Values from experiment

formula & method & unit cell volume [Å³] \\
\hline
Zn3S2O9 (P21/m, 28 atoms per cell, diffraction) & experiment & 344 \\
CaCuSi4O10 (cuprorivaite, P4/ncc, Z = 4) & experiment & 805.7 \\
C7H10O5 (P1, Z = 1, 100 K, diffraction) & experiment & 191.6 \\
K2CaC2O6 (R-3m, hexagonal axes, 33 atoms per cell, diffraction) & experiment & 455.5 \\
C8H4ClNOS (P-1, 32 atoms per cell, 93 K, diffraction) & experiment & 367.8 \\
EuCd2P2 (P-3m1, Z = 1, powder X-ray diffraction) & experiment & 116.2 \\
K2Zr2O5 (Pnna, 36 atoms per cell, diffraction) & experiment & 552.9 \\
VPO5 (Pnma, Z = 4, diffraction) & experiment & 332.4 \\
VRu (tetragonal, P4/mmm, Z = 1, about 50 at.% Ru, quenched from 1200 C) & experiment & 27.07 \\
GdNi5 (hexagonal, P6/mmm, 6 atoms per cell) & experiment & 82.55 \\
Al9BaNi2 (P6/mmm, Z = 1, single crystal, X-ray diffraction) & experiment & 215.7 \\
Au3Y3Sb4 (Au3Y3Sb4 type, I-43d, 40 atoms per cell) & experiment & 947.3 \\
LaRhSi3 (BaNiSn3 type, I4mm, Z = 2, powder x-ray diffraction) & experiment & 179.2 \\
CeNi3 (P63/mmc, 24 atoms per cell, diffraction) & experiment & 355.2 \\
Ba3La2C5O15F2 (C2/m, 108 atoms per cell, diffraction) & experiment & 1453 \\
LuMg (Pm-3m, 2 atoms per cell, diffraction) & experiment & 51.77 \\